Calculated properties

HSEsol run on trirutile CoSb2O6 finished: atomic volume = 11 Å³ per atom [expt.: volume = 11.14 Å³/atom (diffraction)]